According to r2SCAN, CNSnTi₃ (space group P3̄m1) has a volume of 12.9 Å³ per atom.
At the r2SCAN level, LaY₅Se₆ (lanthanum yttrium selenide) (space group C2/m) (remark: metallic, and in good metals electrons carry most of the heat) shows a bulk over shear modulus of 2.37, a longitudinal sound speed of 4.64 km/s, a transverse sound speed of 2.41 km/s, a mean sound speed of 2.70 km/s, a Debye temperature of 276 K and a minimum lattice thermal conductivity of 0.62 W/(m K).
At the r2SCAN shifted to the HSE06 gap + spin-orbit coupling level, K5CuPoO2 (space group P4/mmm) shows a refractive index at 589 nm (across c) of 1.93 and a refractive index at 589 nm (along c) of 2.02.
At the HSE06 + spin-orbit coupling level, MoCoB (molybdenum cobalt boride) (space group Pnma) shows a undoped Seebeck coefficient with scattering by density of states (300 K) of -5 μV/K, a undoped Seebeck coefficient with scattering by density of states (600 K) of -11 μV/K and a undoped Seebeck coefficient with scattering by density of states (900 K) of -15 μV/K.
According to r2SCAN, Mg3AgIn (space group Pm-3m) has a plasma frequency of 5.87 eV, a rms Fermi velocity of 9.69 ×10⁵ m/s and a resistivity times mean free path of 14.5 ×10⁻¹⁶ Ω m².
According to r2SCAN, the Ca-Cu-Sn compound Ca₃Cu₈Sn₄ (space group P6₃mc) (remark: metallic, and in good metals electrons carry most of the heat) has a bulk over shear modulus of 2.21, a longitudinal sound speed of 4.36 km/s, a transverse sound speed of 2.31 km/s, a mean sound speed of 2.59 km/s, a Debye temperature of 292 K and a minimum lattice thermal conductivity of 0.72 W/(m K).
According to HSE06, Ba2CuZnGa2 (space group P-6m2) (remark: doubtful: it includes the strain energy of another functional's geometry) has an energy of formation of -0.24 eV per atom.
At the r2SCAN level, the Zr-Cu-Al compound Zr₄CuAl₇ (space group P3̄m1) shows a largest atomic moment of 0.25 μB, a magnetisation of 0.06 T, a size of the spin polarisation at Fermi level of 15 % and a lead of parallel spins over the best other order of 4 meV per magnetic atom.
At the rVV10 level, C₄H₈N₁₀O₈ (space group P1̄) shows a volume of 9.7 Å³ per atom. When C4H8N10O8 (P-1) is measured, the volume is 9.79 Å³/atom (296 K, diffraction).
At the r2SCAN level, the Ag-Al compound Ag₅Al₃ (space group C2/m) shows a resistivity at 300 K of 7.5 μΩ cm.
At the r2SCAN with HSE06 band edges level, a Va_O center in N₆OP₄ (space group Pnnm) (μi fixed by the host's decomposition phases) (remark: further charges may be stable) shows a formation energy with Fermi level at valence band top (charge +2) of -1.04 eV, a formation energy with Fermi level at valence band top (charge +1) of 0.62 eV, a formation energy with Fermi level at valence band top (charge 0) of 1.47 eV, a formation energy with Fermi level at valence band top (charge -1) of 5.56 eV and a formation energy with Fermi level at valence band top (charge -2) of 10.01 eV.
At the r2SCAN level, eta-Al₂NNiTi₃ shows a unscreened plasma energy of free electrons of 1.61 eV, a lowest plasmon of 17.87 eV, a plasmonic quality −ε1/ε2 at 633 nm of 0.05, a sunlight absorbed by an opaque piece of 45 %, a daylight through a 10 nm film of 30 % and a mean interband ε2 from 800 to 2500 nm of 42.